First-principles data

DFT (r2SCAN) run on La2Zn5Si (space group Cmcm) finished: lanthanum 5d occupation number per atom = 2.8, lanthanum 5d band centre (filled states only, Fermi level at zero) = -2.15 eV, lanthanum 4f occupation number per atom = 0.2, lanthanum 4f band centre (filled states only, Fermi level at zero) = -1.42 eV, zinc 3d occupation number per atom = 9.9, zinc 3d band centre (filled states only, Fermi level at zero) = -7.37 eV
DFT (r2SCAN) run on LaNiGa11 (space group C2/m) finished: perceptual lightness L* = 89, a* coordinate in CIELAB color space = 1, b* = 0.00, metric chroma C*_ab = 1
hybrid DFT (HSE06) run on Ca2BiSb2 (space group Immm), +1.2% biaxial strain in the (100) plane finished: lowest zone-center optical phonon frequency (negative if imaginary) = 55.40 cm⁻¹
r2SCAN+rVV10 run on V3Te4Se2 (space group C2/m) finished: Fermi-level DOS including spin-orbit effects = 0.37 per eV per atom
r2SCAN with HSE06 band edges run on CdSiAsP (space group Cc), V(Cd) center, in the growth that favours it most finished: formation energy at the VBM for charge state +4 = 2.62 eV, formation energy at the VBM for charge state +3 = 2.50 eV, formation energy at the VBM for charge state +2 = 2.48 eV, formation energy at the VBM for charge state +1 = 2.92 eV, formation energy at the VBM for charge state 0 = 2.77 eV, formation energy at the VBM for charge state -1 = 2.94 eV
r2SCAN+rVV10 and r2SCAN run on WMoSe4 (space group P-6m2) finished: strongest infrared line wavenumber = 287 cm⁻¹, absolute infrared intensity of the most intense band = 85.5 km/mol, combined IR intensity of all vibrational modes = 125 km/mol, highest polar LO phonon frequency = 355 cm⁻¹
DFT (r2SCAN) run on Cm5PS4 (space group R-3m) finished: total moment μ_tot = 0.00 μB per formula unit
hybrid DFT (HSE06) run on WO3 (space group Pm-3m) finished: lattice parameter a = 3.782 angstrom, ρ_calc = 7.114 g/cm³, average nearest-neighbor distance ⟨d_NN⟩ = 1.891 angstrom, shortest center-to-vertex distance in the O coordination polyhedron = 1.891 angstrom, longest O–X distance (X = first-shell neighbor) = 1.891 angstrom [expt.: a = 3.772 Å (powder); WO3 (monoclinic, P21/c): density = 7.2 g/cm³]